Fe2V3O8 (Cm) / r2SCAN+U / density: 4.69 g/cm³ / energy above competing phases: 29 meV/atom
Bi2MnO6 (P312) / r2SCAN / density: 7.92 g/cm³ / energy above competing phases: 51 meV/atom / cohesive energy: 4.14 eV/atom
zinc-blende CdSe (F4̄3m) / PET-OMAD-S (machine-learned potential) / longitudinal speed of sound in a polycrystal: 3.543 km/s / transverse speed of sound in a polycrystal: 1.615 km/s / elastic Debye temperature: 178.2 K; vs observed: CdSe (P63mc): longitudinal speed of sound 3.68 km/s (polycrystal, 295 K, ultrasonic pulse-echo), transverse speed of sound 1.54 km/s (300 K), Debye temperature 181 K
CdI2-type RhTe₂ / r2SCAN / phonon-limited resistivity at 300 K along the best direction: 31.15 μΩ cm / ratio of the highest to the lowest resistivity by direction: 1.99 / phonon-limited resistivity at 77 K by Ziman's formula in r2SCAN: 7.52 μΩ cm / rise of the phonon-limited resistivity with temperature at 300 K in r2SCAN: 0.347 % per K / Drude lifetime of the electrons at 300 K in r2SCAN: 5.3 fs / plasma energy in r2SCAN: 4.99 eV
Mg₂ZnO₃ (C2/m), (100)-oriented surface, 12.8 Å slab / PBE+D3(BJ) / surface ionization energy: 5.31 eV
LuMnZrF₉ (P3m1) / r2SCAN / density: 3.75 g/cm³ / energy above competing phases: 56 meV/atom / cohesive energy: 5.58 eV/atom
rock-salt AgCl (Fm-3m) / r2SCAN / static permittivity: 10.9; vs observed: static permittivity 11.2 (298 K)
CrMoCl₆ (P3̄1m) / r2SCAN+U / net moment: 0.00 μB/atom
Y₅Rh₄C₈Cl₂ (Amm2) / PBE / volume: 17.3 Å³/atom
RbLiCrO₄ (P31c) / r2SCAN+rVV10 / density: 3.10 g/cm³ / energy above competing phases: -5 meV/atom / cohesive energy: 4.69 eV/atom
t-HfO₂, (100)-oriented surface, 8.9 Å slab / HSE03 / calculated band gap: 4.37 eV; vs observed: bulk HfO2 (monoclinic, P21/c): band gap 6.0 eV (approximate)
Ti2CoIr (Fm-3m) / r2SCAN / bulk modulus: 202 GPa
UScCoIr₅ (P4/mmm) / PBE / net moment: 0.00 μB/atom
K₂Pb₂O₃ (I2₁3) / r2SCAN / hydrostatic piezoelectric coefficient: 0.0 pC/N / largest piezoelectric shear coefficient: 0.9 pC/N / largest coupling of a shear thickness vibration: 0.0 %
La₂Cu₂Br (P6̄m2) / r2SCAN+rVV10 / density: 6.32 g/cm³ / energy above competing phases: -20 meV/atom / cohesive energy: 4.41 eV/atom / states at Fermi level: 0.68 per eV per atom
PaNS (P4/nmm) / r2SCAN+D4 / density: 9.44 g/cm³ / energy above competing phases: -294 meV/atom